PBE gives Ag2K2GeS4 (space group #70) a net magnetic moment of 0.00 μB/atom.
PBEsol predicts that InNb (space group #221) has a volume of 18.9 Å³/atom.
AMSET without the carriers' screening of phonons (r2SCAN's bands fitted to HSE06's, with spin-orbit coupling) predicts that GeP2 (space group #62) (temperature: 300, bands: hse06, carriers: holes, doping: 19) has a Seebeck coefficient with 10¹⁹ holes per cm³ at 300 K by AMSET of 401 μV/K.
r2SCAN+rVV10 gives AcCBr (space group #12) a density of 6.44 g/cm³, an energy above competing phases of 6 meV/atom, a cohesive energy of 5.60 eV/atom and a states at Fermi level of 0.36 per eV per atom.
PBEsol predicts that Ru3Rh (space group #187) has a lowest optical phonon at the zone centre (negative if imaginary) of 129.1 cm⁻¹, a resistivity from phonons at 300 K (in the basal plane) of 7.568 μΩ cm, a resistivity from phonons at 300 K (along c) of 10.46 μΩ cm, an electron-phonon coupling constant λ of 0.408 and an electrons' mean free path at 300 K of 7.401 nm.
r2SCAN+rVV10 gives ordered ZrNI0.5Cl0.5 (space group #25) a density-of-states mass of the electrons of 1.38 mₑ, an electron mass in the lightest direction of 0.33 mₑ, an electrons' distance to the next band at their edge of 1.37 eV, a density-of-states mass of the holes of 3.38 mₑ, a hole mass in the lightest direction of 0.19 mₑ and a hole mass in the heaviest direction of 47.94 mₑ.
r2SCAN predicts that AlWC2 (space group #156) has a density of states within about 0.2 eV of the Fermi level of 0.419 states/eV per atom, a mean Fermi velocity of 3.201 10⁵ m/s, a Drude plasma energy (mean over directions) of 3.382 eV, a Drude plasma energy (in the basal plane) of 3.283 eV, a Drude plasma energy (along c) of 3.574 eV and a resistivity times mean free path, ρλ (mean over directions) of 15.84 10⁻¹⁶ Ω m².
PBEsol gives SiC (space group #194) a density of states within about 0.2 eV of the Fermi level of 0.119 states/eV per atom and an energy relative to the zinc blende structure of 706.7 meV/atom.
r2SCAN predicts that VSe (space group #194) (remark: not the ground state) has a density of states within about 0.2 eV of the Fermi level of 0.090 states/eV per atom, a spin polarisation near the Fermi level of 30.98 % and a largest spin moment on one atom of 2.581 μB.
PBEsol predicts that Li3As (space group P63/mmc) has a lattice constant a of 4.357 Å, a lattice constant c of 7.778 Å, a density of 2.487 g/cm³, a mean distance to the nearest neighbour of 2.544 Å, a shortest distance from Li to its first shell of neighbours of 2.516 Å and a longest distance from Li to its first shell of neighbours of 2.839 Å. In experiments on it, a = 4.377, c = 7.801 Å (Na3As type) and the density is 2.42 g/cm³ (hexagonal, calculated from crystal structure).
r2SCAN+rVV10 predicts that RhLuI (space group #164) has a formation energy of -1.08 eV/atom.
PBE gives LiNbO3 (space group R-3c) a volume of 12.0 Å³/atom. Measurements on LiNbO3 (R3c) find a volume of 10.62 Å³/atom (293 K, diffraction).